Calculated properties

Formula	Symmetry	System	Method	Remark	Result	experimental value
BaY2Te4	Pnma, No. 62	Ba_Y center, site 4c at 0.06 0.25 0.39	DD-RSH-CAM	-	acceptor level (0/-) above E_v 0.03 eV; acceptor level (0/-) below E_c 1.56 eV	-
SrLaInO4	Pca21, No. 29	Y_Sr center	HSE06	-	transition level (+/-) above E_v 4.12 eV; transition level (+/-) below E_c 0.19 eV	-
RaTi2Sb2(0 0 1) surface	I4/mmm, No. 139	-	r2SCAN	-	γ_surf 0.57 J m⁻²	-
CrSe2	R3m, No. 160	-	r2SCAN+rVV10	-	elastic stiffness C11 123 GPa; elastic stiffness C12 36.5 GPa; elastic stiffness C13 12.9 GPa; elastic stiffness C33 37.3 GPa; elastic stiffness C44 10.7 GPa; elastic stiffness C14 2.9 GPa	-
C9H6OS	Pc, No. 7	-	r2SCAN+rVV10	-	average volume per atom 10.3 Å3/atom	volume 10.99 Å³/atom (293 K, diffraction)
Pd12PtIn3	P4/mmm, No. 123	-	r2SCAN	-	absorption cross section per particle volume (C_abs/V) for a small sphere immersed in water, 400 to 700 nm 17 μm²/μm³; absorption cross section per particle volume (C_abs/V) for a small sphere immersed in water, 700 to 1350 nm 3.8 μm²/μm³	-
NaBiHf2O6	Imm2, No. 44	-1% uniaxial strain along [001]	HSE06	-	softest optical mode frequency at q = 0 (negative if unstable) 32.50 cm⁻¹	-
K3CrMo2O6	C2/m, No. 12	-	PET-OMat-S (machine-learned potential)	not the ground state; doubtful: it relaxed to a cell whose proportions differ from the given one's by over 8%	incompressibility 96 GPa	-
Zr3FeIr2ZnAl2	Amm2, No. 38	-	r2SCAN	-	average volume per atom 16.8 Å3/atom	-
LaPtGe2(0 0 1) surface	Cmcm, No. 63	6.6 Å film	PBEsol	-	electron work function 3.93 eV	-
amorphous In16As5Se79	-	-	r2SCAN+rVV10	a learned potential made the glass	material density 4.819 g/cm³; elastic modulus 19.410 GPa; average CN 2.720; mean bond length 2.553 Å; formation energy E_f -0.163 eV/atom	-
Na3H2At	I4/mmm	-2% biaxial strain in the (001) plane	r2SCAN	-	lattice constant a 4.492 Å; c lattice constant 12.15 Å; D_calc 3.807 g/cm³; average nearest-neighbor distance 2.480 Å; d_min(At–first shell) 3.176 Å; largest At–ligand distance in the first coordination shell 3.176 Å	-
SmThN2	R-3m, No. 166	-	PBEsol	-	average volume per atom 16.4 Å3/atom	-
Ag3Sb	Pmmn, No. 59	+2.25% biaxial strain in the (010) plane	HISS+SOC	-	average volume per atom 20.0 Å3/atom	unstrained Ag3Sb (Pmmn): volume 19.03 Å³/atom (diffraction)
zinc-blende GaSb	-	Cr diffusing interstitially, singly positive, unpaired electrons: 5	RPA+ on HSE06's orbitals	-	E_m (3D) 0.38 eV	-
Nb2CuGa3	P63/mmc	-	r2SCAN	-	n(Ga 4p) per atom summed over filled states 2.4; centre of gravity of the occupied Ga 4p states with respect to the Fermi energy -4.28 eV	-
ordered Hf0.5Zr1.5Pt	P4mm, No. 99	-	r2SCAN	-	average partial charge on platinum by Bader partitioning -1.84 e	-
CuAlTeS	Cc, No. 9	-	r2SCAN	without LO-TO splitting	highest Γ-point phonon frequency 413 cm⁻¹	-
TiMo4Cr	C2/m, No. 12	-	r2SCAN	-	enthalpy of formation -0.01 eV/atom	-
CuAgZnGa	P4mm	-	r2SCAN	-	density of electronic states at ε_F 0.24 per eV per atom	-
Ge4Se9	Pca21	F on Se's site, site 4a at 0.15 0.34 0.48	r2SCAN+rVV10 with HSE06 band edges	-	emission FWHM at 300 K for electron capture in charge state 0 0.42 eV	-
Sr4Nb5O15	C2/m	-	r2SCAN	-	magnetization M 0.00 μ_B/atom	-
1T-TiS2	-	+2.25% shear strain between [11-20] and [1-100]	r2SCAN+D3(BJ)-ATM	-	strain-induced change in total energy 1.871 meV atom⁻¹; σ_shear 1.378 GPa	-
Nb3WSe8	Cm, No. 8	-	r2SCAN+rVV10	-	EFG tensor eigenvalue V_zz for W -17.7 ×10²¹ V/m²; EFG asymmetry parameter η at the W site 0.31	-
RbAuGeS3	C2/m, No. 12	-	r2SCAN+rVV10	-	average volume of rubidium atoms by Bader partitioning 30.0 Å^3; average volume of gold atoms by Bader partitioning 30.5 Å^3; average volume of germanium atoms by Bader partitioning 12.6 Å^3; average volume of sulfur atoms by Bader partitioning 29.9 Å^3	-
La3RuSn	Pnma, No. 62	-	r2SCAN	-	enthalpy of formation -0.59 eV/atom	-
AgAuF3	P21/c	-	r2SCAN	-	distance to the convex hull 39 meV atom⁻¹; E_coh per atom 2.93 eV/atom; D_calc 8.14 g/cm³; heat of formation with spin-orbit effects included -1.157 eV/atom	-
Ca2GaGeP	P21/m, No. 11	-	r2SCAN+rVV10 shifted to the HSE06 gap	-	calculated absorption onset energy minus bandgap 0.90 eV; direct absorption onset at α = 10 μm⁻¹ 1.34 eV; direct absorption coefficient at 589 nm 34 per μm; η_max of an ideal 0.5 μm thick solar cell (direct transitions only) 3.3 %	-
MnPt4Ni5	P4/m, No. 83	-	PBEsol	-	lattice constant a 5.908 Å; c lattice constant 3.603 Å	-
C10H10O5Pb	P-1, No. 2	-	HSE06	-	calculated bandgap 4.67 eV	-
Sr2MgGe2O7 melilite	-	-	r2SCAN	-	static ε_r 8.8	static permittivity 8.56 (polycrystal, microwave dielectric measurement)
Tb3WO6(BO3)	P63, No. 173	V_B center	HSE06	4f levels left out	transition level (-/3-) above E_v 2.79 eV; transition level (-/3-) below E_c 2.07 eV	-